Computed values

Calculations on Ga5O7(OH) [P63mc] with DFT (r2SCAN) yield an elastic constant (C11) of 362 GPa, an elastic constant (C12) of 158 GPa, an elastic constant (C13) of 107 GPa, an elastic constant (C33) of 300 GPa and an elastic constant (C44) of 55.4 GPa.
With DFT (r2SCAN), we obtain for Dy4B4O11F2 [C2/c] an elastic constant (C46) of 2.4 GPa.
Calculations on AmS2Cl2 [C2/m] with r2SCAN+rVV10 yield an elastic constant (C44) of 6.1 GPa, an elastic constant (C55) of 2.6 GPa, an elastic constant (C66) of 12.7 GPa, an elastic constant (C15) of 2.1 GPa, an elastic constant (C25) of 0.5 GPa and an elastic constant (C35) of -0.2 GPa.
With DFT (r2SCAN), we obtain for Ag3O2F2 [C2/m] an elastic constant (C46) of -0.6 GPa.
With DFT (r2SCAN), we obtain for LuTl3 [Pm-3m] an elastic constant (C11) of 64.9 GPa, an elastic constant (C12) of 49.2 GPa and an elastic constant (C44) of 18.0 GPa.
With r2SCAN+rVV10, we obtain for C11H8IN3O [P-1] an elastic constant (C24) of 0.6 GPa, an elastic constant (C25) of 1.1 GPa, an elastic constant (C26) of 0.3 GPa, an elastic constant (C34) of -9.7 GPa, an elastic constant (C35) of 4.6 GPa and an elastic constant (C36) of -0.3 GPa.
With DFT (r2SCAN), we obtain for hcp Hf [P63/mmc] an elastic constant (C11) of 192 GPa, an elastic constant (C12) of 72.5 GPa, an elastic constant (C13) of 65.5 GPa, an elastic constant (C33) of 204 GPa and an elastic constant (C44) of 61.0 GPa. Experimentally, it has a C11 of 181.1 GPa (single crystal, 300 K), a C12 of 77.2 GPa (hcp, single crystal, 298 K, contains 4.1 mass% Zr), a C13 of 65.8 GPa (hcp, single crystal, 73 K, contains 4.1 mass% Zr), a C33 of 196.9 GPa (single crystal, 298 K) and a C44 of 55.7 GPa (single crystal, 300 K).
With DFT (r2SCAN), we obtain for Cu2MnSnSe2S2 [C2] an elastic constant (C44) of 34.5 GPa, an elastic constant (C55) of 21.2 GPa, an elastic constant (C66) of 33.3 GPa, an elastic constant (C15) of -7.5 GPa, an elastic constant (C25) of -0.8 GPa and an elastic constant (C35) of 8.4 GPa.
Calculations on Ga2K2Sb2O7 [P-3m1] with DFT (r2SCAN) yield an elastic constant (C11) of 136 GPa, an elastic constant (C12) of 59.6 GPa, an elastic constant (C13) of 16.0 GPa, an elastic constant (C33) of 52.2 GPa, an elastic constant (C44) of 9.7 GPa and an elastic constant (C14) of -0.1 GPa.
Calculations on Ag7ZnAl4 [C2/m] with DFT (r2SCAN) yield an elastic constant (C11) of 154 GPa, an elastic constant (C12) of 101 GPa, an elastic constant (C13) of 71.9 GPa, an elastic constant (C22) of 144 GPa, an elastic constant (C23) of 74.2 GPa and an elastic constant (C33) of 180 GPa.
With r2SCAN+U, we obtain for TiNiF6 [R-3] an elastic constant (C15) of -5.4 GPa.
Calculations on IrBiCa2O6 [P2_1/c] with DFT (r2SCAN) yield an elastic constant (C11) of 189 GPa, an elastic constant (C12) of 129 GPa, an elastic constant (C13) of 83.4 GPa, an elastic constant (C22) of 238 GPa, an elastic constant (C23) of 84.1 GPa and an elastic constant (C33) of 208 GPa.
With r2SCAN+rVV10, we obtain for BiAgO2 [P2_1/m] an elastic constant (C44) of 13.2 GPa, an elastic constant (C55) of 19.2 GPa, an elastic constant (C66) of 9.1 GPa, an elastic constant (C15) of 1.4 GPa, an elastic constant (C25) of -3.9 GPa and an elastic constant (C35) of -15.9 GPa.
With r2SCAN+rVV10, we obtain for Bi2OS2 [C2/m] an elastic constant (C46) of -8.5 GPa.
With r2SCAN+rVV10, we obtain for SnY4Te3 [Cmmm] an elastic constant (C11) of 109 GPa, an elastic constant (C12) of 15.9 GPa, an elastic constant (C13) of 64.3 GPa, an elastic constant (C22) of 157 GPa, an elastic constant (C23) of 17.3 GPa and an elastic constant (C33) of 110 GPa.
With r2SCAN+rVV10, we obtain for Sn2TeSe [Pmc2_1] an elastic constant (C11) of 69.5 GPa, an elastic constant (C12) of 29.6 GPa, an elastic constant (C13) of 8.6 GPa, an elastic constant (C22) of 33.9 GPa, an elastic constant (C23) of 13.5 GPa and an elastic constant (C33) of 55.4 GPa.
Calculations on InZn4Ag3Ba2 [P-4m2] with DFT (r2SCAN) yield an elastic constant (C11) of 73.2 GPa, an elastic constant (C12) of 25.3 GPa, an elastic constant (C13) of 46.6 GPa, an elastic constant (C33) of 60.6 GPa, an elastic constant (C44) of 14.5 GPa and an elastic constant (C66) of 4.3 GPa.
Calculations on Ba7ZrB6O18 [R-3] with DFT (r2SCAN) yield an elastic constant (C11) of 87.5 GPa, an elastic constant (C12) of 28.7 GPa, an elastic constant (C13) of 45.1 GPa, an elastic constant (C33) of 125 GPa, an elastic constant (C44) of 31.5 GPa and an elastic constant (C14) of -3.1 GPa.
Calculations on Zn6MgY2 [P-3m1] with DFT (r2SCAN) (remark: elastically unstable) yield an elastic constant (C11) of 90.2 GPa, an elastic constant (C12) of 60.6 GPa, an elastic constant (C13) of 59.7 GPa, an elastic constant (C33) of 110 GPa, an elastic constant (C44) of 24.5 GPa and an elastic constant (C14) of 29.8 GPa.
With DFT (r2SCAN), we obtain for TeSO4 [Cc] an elastic constant (C44) of 20.7 GPa, an elastic constant (C55) of 17.8 GPa, an elastic constant (C66) of 28.3 GPa, an elastic constant (C15) of 18.7 GPa, an elastic constant (C25) of -6.1 GPa and an elastic constant (C35) of -1.4 GPa.
With r2SCAN+U, we obtain for AgFeS2O8 [C2/m] an elastic constant (C44) of 23.2 GPa, an elastic constant (C55) of 17.5 GPa, an elastic constant (C66) of 36.2 GPa, an elastic constant (C15) of -17.7 GPa, an elastic constant (C25) of -16.6 GPa and an elastic constant (C35) of -17.5 GPa.
With r2SCAN+rVV10, we obtain for C20H16Cu2N4O21V8 [P-1] an elastic constant (C24) of -4.4 GPa, an elastic constant (C25) of 1.3 GPa, an elastic constant (C26) of -12.0 GPa, an elastic constant (C34) of -6.1 GPa, an elastic constant (C35) of 1.8 GPa and an elastic constant (C36) of 1.4 GPa.
With DFT (r2SCAN), we obtain for Zn2Ir4ZrHf [P4/mmm] an elastic constant (C11) of 367 GPa, an elastic constant (C12) of 125 GPa, an elastic constant (C13) of 184 GPa, an elastic constant (C33) of 306 GPa, an elastic constant (C44) of 121 GPa and an elastic constant (C66) of 61.7 GPa.
With r2SCAN+rVV10, we obtain for NpSe2Cl2 [C2/m] an elastic constant (C11) of 39.0 GPa, an elastic constant (C12) of 19.9 GPa, an elastic constant (C13) of 8.3 GPa, an elastic constant (C22) of 46.9 GPa, an elastic constant (C23) of 11.8 GPa and an elastic constant (C33) of 25.5 GPa.
Calculations on TiBa2OF6 [Cc] with DFT (r2SCAN) yield an elastic constant (C11) of 99.9 GPa, an elastic constant (C12) of 42.2 GPa, an elastic constant (C13) of 39.4 GPa, an elastic constant (C22) of 94.9 GPa, an elastic constant (C23) of 50.2 GPa and an elastic constant (C33) of 111 GPa.
Calculations on Pd2Be [I4/mmm] with DFT (r2SCAN) yield an elastic constant (C11) of 333 GPa, an elastic constant (C12) of 98.0 GPa, an elastic constant (C13) of 127 GPa, an elastic constant (C33) of 274 GPa, an elastic constant (C44) of 67.6 GPa and an elastic constant (C66) of 40.2 GPa.
Calculations on Pt2MgCa2 [Immm] with DFT (r2SCAN) yield an elastic constant (C44) of 24.7 GPa, an elastic constant (C55) of 35.1 GPa and an elastic constant (C66) of 36.0 GPa.
With DFT (r2SCAN), we obtain for Pt6CoW [C2/m] an elastic constant (C44) of 154 GPa, an elastic constant (C55) of 77.9 GPa, an elastic constant (C66) of 134 GPa, an elastic constant (C15) of -11.5 GPa, an elastic constant (C25) of -16.4 GPa and an elastic constant (C35) of 28.8 GPa.
With DFT (r2SCAN), we obtain for Al6MnSi2 [P-62m] an elastic constant (C11) of 184 GPa, an elastic constant (C12) of 71.2 GPa, an elastic constant (C13) of 57.4 GPa, an elastic constant (C33) of 115 GPa and an elastic constant (C44) of 53.8 GPa.
With r2SCAN+rVV10, we obtain for CuLaSe2 [P2_1/c] an elastic constant (C11) of 107 GPa, an elastic constant (C12) of 52.7 GPa, an elastic constant (C13) of 58.4 GPa, an elastic constant (C22) of 75.4 GPa, an elastic constant (C23) of 50.7 GPa and an elastic constant (C33) of 159 GPa.
With r2SCAN+rVV10, we obtain for C4H8CuO6 [P-1] an elastic constant (C24) of -1.0 GPa, an elastic constant (C25) of 1.0 GPa, an elastic constant (C26) of 5.6 GPa, an elastic constant (C34) of 1.2 GPa, an elastic constant (C35) of 1.4 GPa and an elastic constant (C36) of -1.5 GPa.
Calculations on PdIrGe2 [Pmn2_1] with DFT (r2SCAN) yield an elastic constant (C11) of 239 GPa, an elastic constant (C12) of 126 GPa, an elastic constant (C13) of 124 GPa, an elastic constant (C22) of 316 GPa, an elastic constant (C23) of 123 GPa and an elastic constant (C33) of 240 GPa.